[r2SCAN+rVV10] tetragonal PbCdTeO6 in #102: V/N = 13.0 Å³ per atom
[r2SCAN meta-GGA] rhombohedral LaCo3H in #160: ΔHf = -0.13 eV atom⁻¹
[r2SCAN meta-GGA] Ca2NbWO6 in P21/c: highest magnetic moment on any atom = 0.99 μB, spontaneous magnetization = 0.00 T, energy advantage of parallel spin alignment over the best alternative arrangement = -139.7 meV per magnetic atom
[DFT (PBE)] rhombohedral CaSc2Te4 in #166: ρ = 4.74 g/cc, E_hull (compound itself excluded from the hull) = 49 meV atom⁻¹, cohesive energy per atom = 4.13 eV atom⁻¹
[PBEsol, harmonic] cubic IrSbTe in #198: minimum PBEsol ω_opt at Γ (< 0 if imaginary) = 91 cm^-1, PBEsol maximum zone-center phonon frequency without the nonanalytic term = 205 cm^-1, min ωph(q) over cell-doubling q (PBEsol, < 0 if imaginary) = 62 cm^-1, PBEsol minimum phonon frequency ω_min (negative if imaginary, otherwise set to 0) = 0 cm^-1, highest phonon frequency calculated with PBEsol = 222 cm^-1, average phonon wavenumber in GGA-PBEsol = 153 cm^-1
[r2SCAN+D3(BJ)] tetragonal MgGePb2N4 in #82: DOS near EF (about ±0.4 eV) = 0.160 states/eV per atom
[r2SCAN+rVV10] tetragonal ScCuAsP in #129: V/N = 15.8 Å³ per atom
[DFT (PBEsol)] CaF2 in Fm-3m: V/N = 13.3 Å³ per atom [lab value: volume 13.59 Å³/atom (diffraction)]
[r2SCAN meta-GGA] rhombohedral Ti4MoC5 in #166: ΔHf = -0.80 eV atom⁻¹
[DFT (PBE)] cubic Zr3InN4 in #221: mixing energy relative to ZrN and InN in the Fm-3m structure = 119.7 meV atom⁻¹
[r2SCAN+rVV10] tetragonal BaIr2Ge2 in #139: ΔHf = -0.69 eV atom⁻¹
[MACE-MPA-0+D3(BJ) (machine-learned potential)] trigonal Sn2GeSe6 in #162, biaxially strained by +1.2% in the (0001) plane: lowest optical phonon frequency at Γ (imaginary shown as negative) = 44.45 cm^-1
[PBEsol] Si: silicon with 1 Pt and 3 H added, in charge state +1, structure 42484d: ΔE vs. initial structure = -0.96 eV
[r2SCAN meta-GGA] monoclinic NaAsSe2 in #13: ΔHf = -0.58 eV atom⁻¹
[PBEsol with the coupling to phonons] cubic La2ScMg in #225: linear specific heat coefficient = 18.85 mJ/(mol K²)
[rVV10] rhombohedral GeBi2Te4 in #160, two-dimensional crystal, N = 2 layers: cleavage energy Ecl = 0.50 J m-2
[PET-OMat-S (machine-learned potential)] trigonal Mg3P2 in #164: lowest optical phonon frequency at Γ (imaginary shown as negative) = 143.6 cm^-1, directionally averaged lattice thermal conductivity κL at 300 K = 2.345 W/m·K, phonon thermal conductivity κph in the plane normal to c at 300 K = 2.297 W/m·K, lattice thermal conductivity in the c direction at 300 K = 2.440 W/m·K, average lattice thermal conductivity of the isotopically pure crystal at 300 K = 2.364 W/m·K
[r2SCAN meta-GGA] tetragonal LaMnSbO in #129: ρ = 6.35 g/cc, E_hull (compound itself excluded from the hull) = -114 meV atom⁻¹, cohesive energy per atom = 5.16 eV atom⁻¹
[SCAN] cubic Mg2Sn: V/N = 25.7 Å³ per atom [lab value: volume 25.80 Å³/atom (diffraction)]
[PBE+D3(BJ)] zinc-blende GaAs in F-43m, +0.75% shear strain between [110] and [001]: electron effective mass m* = 0.02 m0 [lab value: unstrained GaAs (zinc blende, F-43m): electron mass 0.067 m_e (literature value)]
[DFT (PBEsol)] cubic TaC, biaxially strained by +0.8% in the (001) plane: V/N = 11.1 Å³ per atom [lab value: unstrained TaC (Fm-3m): volume 11.04 Å³/atom (diffraction)]
[r2SCAN+rVV10] rhombohedral CaHgO2 in #166: electron effective mass m* = 0.65 m0
[vdW-DF-cx] monoclinic Bi2CuBr3 in #12: ΔHf = -0.35 eV atom⁻¹
[PET-MAD, harmonic (on a structure that the potential relaxed and DFT didn't)] trigonal Li4ZnAl in #156: lowest Γ-point optical phonon frequency from a machine-learned potential (negative if imaginary) = 125 cm^-1, maximum phonon frequency at Γ from a machine-learned interatomic potential (no NAC) = 393 cm^-1, phonon ω_min over cell-doubling q (ML potential, < 0 if imaginary) = 59 cm^-1, imaginary soft-mode frequency from an ML potential (most negative value, 0 if none) = 0 cm^-1, maximum phonon frequency (machine-learning potential) = 404 cm^-1, first moment of the normalised phonon DOS from a machine-learned potential = 247 cm^-1